| Compound | Symmetry | Case | Theory | Plasma energy of the free electrons [eV] | experiment |
|---|---|---|---|---|---|
| Al3C4Hf2 | P6_3/mmc | - | r²SCAN, from the optical spectrum | 3.98 | - |
| BaNaNb2O6 | P4/mmm | - | r²SCAN, from the optical spectrum | 3.73 | - |
| S8SeTa3 | P2_1/m | - | r²SCAN, from the optical spectrum | 5.12 | - |
| Mo3Si3W2 | Ibam | - | r²SCAN, from the optical spectrum | 3.48 | - |
| LiRu7N | Imm2 | wavelength: 633, thickness: 10 | r²SCAN, from the optical spectrum | 5.03 | - |
| La2IrAu | P21/m | - | r²SCAN, from the optical spectrum | 3.85 | - |
| 2H-S2Ta | - | wavelength: 500, thickness: 10 | r²SCAN, from the optical spectrum | 3.00 | plasma energy 2.98 eV (single crystal, in the basal plane, in-plane reflectivity) |
| C3Cr2Nb2 | Cmcm | wavelength: 633, thickness: 10 | r²SCAN, from the optical spectrum | 2.17 | - |